Within CCSD(T) embedded in RPA+, Mg migration by the interstitial mechanism in Sc2O3 (bixbyite, charge +2) (remark: 1 of the search's elastic bands or relaxations gave no result, which could hide a lower path; this method missed its lab check) is found to have a migration energy barrier for 3D percolation of 1.62 eV.
Within DFT-HSE06, Cu2 Si1 Te3 (Cc) is found to have a net magnetization of 0.00 μB/atom.
C7H7NO3 (P-1) was studied in r²SCAN+rVV10, where its principal EFG component Vzz at the N site equals -2.82 ×10²¹ V/m², its N-site field-gradient asymmetry parameter equals 0.13, its size of the N NMR quadrupolar coupling CQ equals 1.39 MHz and its maximum nitrogen nuclear quadrupole resonance (NQR) frequency equals 1.09 MHz.
Gd1 I3 (R-3) was studied in an estimate of Ce³⁺'s light (r²SCAN+U ΔSCF and a learned potential's force constants), where its estimated Stokes shift of the Ce³⁺ emission equals 0.14 eV and its estimated bandwidth of each component of the Ce³⁺ emission doublet at 300 K equals 143 meV.
Within DFT-HSE06, Ge2SbS3 (P21/m) is found to have a density of states within about 0.4 eV of the Fermi energy of 0.164 states/eV per atom.
The (152) surface of Cd1 S1 Se4 Zn4 (Imm2) (terminated by Cd1 S1 Se4 Zn4 over Cd1 S1 Se4 Zn4) was studied in DFT-r2SCAN, where its γ_avg equals 0.43 J m⁻² and its azimuthally averaged mean surface stress (tensile > 0) equals 0.3 N/m.
Ba1 Mg3 Zn1 (P63/mmc) was studied in DFT-r2SCAN, where its ΔEf equals -0.03 eV/atom.
K2HI2O6Cl (Pca21) was studied in DFT-r2SCAN, where its bulk modulus divided by modulus of rigidity equals 1.69, its longitudinal speed of sound equals 3.56 km/s, its vt equals 2.05 km/s, its average sound velocity equals 2.28 km/s, its Debye characteristic temperature equals 260 K and its κ_min equals 0.63 W/(m K).
Within DFT-r2SCAN, TiCu5Ga2 (P4/mmm) is found to have a principal EFG component Vzz at the Ti site of -1.86 ×10²¹ V/m², a Ti-site field-gradient asymmetry parameter of 0.00, a size of the Ti NMR quadrupolar coupling CQ of 11.1 MHz and a maximum titanium nuclear quadrupole resonance (NQR) frequency of 2.38 MHz.
Cr2 Hf2 N5 V1 (R3m) was studied in PBEsol+DMFT, where its highest long-lived on-site d-electron moment in the paramagnetic (PM) phase equals 1.813 μB and its maximum equal-time d-shell moment equals 2.377 μB.
Within G0W0@r²SCAN, with the vacuum from r²SCAN, the (100) surface of Ge1 Mg2 O4 (Fd-3m) is found to have an E_vac − E_CBM (G0W0, most stable face) of 4.37 eV and an ionisation energy of the most stable surface (G₀W₀) of 10.93 eV.
Within DFT-r2SCAN, Ca1 Ga1 Rh1 (P4/nmm) is found to have a 3d-projected local density of states at the Fermi level per eV per calcium atom of 0.14, a 4d-projected local density of states at the Fermi level per eV per rhodium atom of 0.16, a 4s-projected local density of states at the Fermi level per eV per gallium atom of 0.017 and a 4p-projected local density of states at the Fermi level per eV per gallium atom of 0.36.